Simulation summary

| Compound | Symmetry | Case | Theory | Remark | Result | expt. |
|---|---|---|---|---|---|---|
| BaZn2Si2O7 | Cmcm | electrons | r²SCAN + SOC | - | (S²σ/τ)_max at T = 300 K 2.7 ×10¹⁰ W/(m K² s); (S²σ/τ)_max at T = 600 K 7.5 ×10¹⁰ W/(m K² s); (S²σ/τ)_max at T = 900 K 14 ×10¹⁰ W/(m K² s) | - |
| SrReN3 | Pbcm, orthorhombic | - | r²SCAN+rVV10 | - | calculated direct gap Eg^dir 1.71 eV | - |
| La6Mn2InGaS14 | P3, trigonal | AFM, alternating (0001) planes | HISS | - | V/N 23 Å^3/atom | - |
| B1 BaO | - | - | AM05 | - | incompressibility 73 GPa | bulk modulus = 75.4 GPa |
| BaSrZnGa | F-43m | - | DFT-r2SCAN | - | volume-normalised absorption cross-section of a small spherical particle in water over 400–700 nm 29 μm²/μm³; volume-normalised absorption cross-section of a small spherical particle in water over 700–1350 nm 6.7 μm²/μm³ | - |
| Rh9Ir2Pd | P4/mmm, tetragonal | - | DFT-r2SCAN | - | Fermi-level density of states g(EF) in the presence of SOC 1.16 per eV per atom | - |
| La2FeSbO7 | Imma, orthorhombic | - | r²SCAN+U | - | average phonon frequency of the La atoms 136 1/cm; average phonon frequency of the Fe atoms 218 1/cm; average phonon frequency of the Sb atoms 237 1/cm; average phonon frequency of the O atoms 406 1/cm | - |
| rhombohedral RbLuO2(0001) covered by monoclinic TaSe3(10-1) | - | - | r²SCAN+rVV10 with HSE06 band edges | this method failed a lab check: a barrier's change between two metals on one substrate | Schottky barrier Φn 4.44 eV; Schottky barrier Φp 0.732 eV | - |
| spinel ZnCr2S4 | Fd-3m | - | DFT-PBEsol | - | elastic stiffness constant C33 143 GPa; elastic stiffness constant C44 43.1 GPa; elastic stiffness constant C66 43.1 GPa | - |
| Sc6Rh7Al16 | Fm-3m | - | DFT-r2SCAN | - | highest lattice vibrational frequency 398 1/cm; average phonon frequency ⟨ω⟩ 229 1/cm; ΘD from the first moment of the phonon DOS 440 K; largest gap in the vibrational density of states (VDOS) 6 1/cm; zero-point energy 42.7 meV atom⁻¹; constant-volume specific heat (Cv, 298 K) 0.454 J/(g K) | - |
| Zr20Ge13 | P2/m | - | DFT-r2SCAN | - | ρλ product along the least favorable axis 43.8 ×10⁻¹⁶ Ω m² | - |
| Pm-3m SrHg(100) on I-4 ZnGa2Te4(100) | - | - | r²SCAN+rVV10 | - | shortest distance across the interface 3.07 Å; dipole-induced potential shift at the interface -1.90 eV | - |